AlTi4N3 (P63/mmc): theory against experiment

Debye temperature. Calculations give 855 K with r²SCAN. Experiment gives 506 °C, or 779 K (calorimetric, adiabatic calorimetry).

Heat capacity at 300 K. Calculations give 150.4 J/(K mol AlTi4N3) with first-order quasi-harmonic phonons in HSE06 (with r2SCAN's k-mesh correction), 152.8 J/(K mol AlTi4N3) with r²SCAN and 152.8 J/(K mol AlTi4N3) with r2SCAN, quasi-harmonic to first order, at constant pressure, with the electrons' part, if any. In the lab it is 150 J/(mol K) (heat capacity, 298 K) and 150 J/(mol K) (heat capacity, ceramic, 298 K).

Young's modulus. Calculations give 391 GPa with PBE+D3, 382 GPa with revTPSS, 386 GPa with PBEsol, 396 GPa with PBE0, 327 GPa with BLYP, 391 GPa with r²SCAN, 409 GPa with r2SCAN0, 373 GPa with rev-vdW-DF2, 403 GPa with LDA, 405 GPa with HSE06, 408 GPa with revPBE+D3, 399 GPa with r2SCAN+D4, 360 GPa with PBE and 360 GPa with BEEF-vdW. Experiment gives 310 GPa.

Volume. Calculations give 11.07 Å³/atom with HSE06, 10.24 Å³/atom with GFN1-xTB (tight binding), 11.19 Å³/atom with SCAN, 11.06 Å³/atom with PBE0, 10.86 Å³/atom with HSEsol, 11.17 Å³/atom with WC, 11.37 Å³/atom with r2SCAN, at 300 K with vibrations, 11.43 Å³/atom with PET-OMat-S (machine-learned potential), 11.25 Å³/atom with r²SCAN, 11.11 Å³/atom with PET-MAD-S 1.6+D3(BJ) (machine-learned potential), 11.06 Å³/atom with PBEsol, 11.22 Å³/atom with revTPSS, 11.38 Å³/atom with PBE and 10.79 Å³/atom with LDA. Experiment gives 11.33 Å³/atom (diffraction).